DFT results

formula; symmetry; experimental value; theory; result
Al1 Mg2 Nb1 O6; #146; -; PBE; computed least direct gap 3.79 eV
B1 Cd1 Cu1 S3; #9; -; HSEsol; "computed least direct gap 2.72 eV; density 4.69 g/cm³"
ZnMnTaVO6; R3; -; r²SCAN; computed least direct gap 0.80 eV
cryolite-type Na3YF6; #14; -; HSE06; computed least direct gap 8.89 eV
Li2 S4 Sn1 Sr1; #121; band gap = 3.1 eV (tetragonal); PBEsol; computed least direct gap 2.40 eV
AlSbO4; P-421m; -; HSE06; computed least direct gap 3.74 eV
Be3BN3; P63; -; HSE06; computed least direct gap 5.28 eV
Bi1 Li1 Sr1; #62; -; HSE06; computed least direct gap 1.08 eV
Br7 Mg1 Mn1 W1; #13; -; r2SCAN+U+rVV10; computed least direct gap 3.99 eV
In1 Na1 Te2; #122; -; HSE06; "computed least direct gap 2.11 eV; computed band gap with spin-orbit coupling 1.91 eV"
Bi1 K3 O1 Se3; #160; -; r²SCAN; computed least direct gap 1.10 eV
Na2V3O6; Cm; -; r²SCAN; computed least direct gap 0.20 eV
C1 F1 O3 Tl3; #176; -; HSE06; computed least direct gap 4.00 eV
O6 Pd1 Sr2 Ti1; #190; -; HSE06; computed least direct gap 3.42 eV
Th3N4; R-3m; band gap = 1.7 eV; HSE06; "computed least direct gap 2.86 eV; computed band gap with spin-orbit coupling 2.25 eV"
Li5 O4 Tl1; #121; -; r2SCANh; "computed least direct gap 3.18 eV; density 4.85 g/cm³; energy above competing phases 64 meV/atom"
K1 S3 Ta1; #36; -; HSE06; computed least direct gap 0.97 eV
Hg5 Rb2 S6; #22; -; r²SCAN; computed least direct gap 2.38 eV
F6 Li2 Zr1; #148; -; HSE06+D3; "computed least direct gap 8.90 eV; density 3.37 g/cm³; energy above competing phases 125 meV/atom"
Ag3 Cs1 K2 Sb2; #166; -; HSE06; computed least direct gap 1.70 eV
TlVI4; P-1; -; r2SCAN+U+rVV10; computed least direct gap 0.70 eV
Br1 I1 O2 Y2; #99; -; HSE06; computed least direct gap 4.77 eV
Be1 F2; #217; -; HSE06; computed least direct gap 10.45 eV
As1 Gd2 Na1 S2; #164; -; PBE; computed least direct gap 0.84 eV